Formula  Symmetry  Case  Method  Remark  Calculated VBM–CBM gap [eV]  experimental value
In$_{4}$AlP$_{5}$  R3m, no. 160  same cell size and shape as In$_{4}$AlAs$_{5}$  BEEF-vdW  doubtful: the gap is so narrow that the bands may be crossed or inverted  0.1  Al0.2In0.8P (P63mc): band gap = 1.8 eV (nanostructure, 300 K, broad cathodoluminescence peak assigned to the shell)
La0.625Y0.375VO4  I41/amd  random alloy  DFT-HSE06  -  4.5  -
C$_{15}$H$_{11}$FO  P$\bar{1}$, no. 2  -  DFT-HSE06  -  3.1  -
TiPt$_{2}$Se$_{3}$Te$_{3}$  P3m1, no. 156  -  rVV10  -  0.0  -
Mg$_{3}$Y$_{3}$RhCuZn  P$\bar{6}$2m, no. 189  -  DFT-PBEsol  -  0.0  -
Tl2BaTe2  R-3m  -  HSE06+D3  -  1.6  -
C40 VSi2  P6222  -1% uniaxial strain along [0001]  DFT (LDA)  -  0.0  unstrained VSi2 (P6222): band gap = 0 eV (a metal, no gap)
Rb$_{2}$AgAuH$_{6}$  I4/mmm, no. 139  (100) surface plane, thickness t = 11.7 Å  HISS  -  3.7  -
L21 MnCo$_{2}$Al  -  (001)-plane biaxial strain: +0.75%  DFT-r2SCAN  -  0.0  -
calcium metagermanate perovskite  Pnma, no. 62  (001) surface plane, thickness t = 7.9 Å  DFT-PBEsol  -  1.7  -
tungsten trioxide (WO$_{3}$)  R$\bar{3}$c, no. 167  -  DFT-r2SCAN  doubtful: two programs disagree under PBEsol  1.3  WO3 (P21/c): band gap = 2.75 eV (crystalline)
Ba$_{2}$ZnHgO$_{4}$  P2/m, no. 10  -  DFT-HSE06  -  3.8  -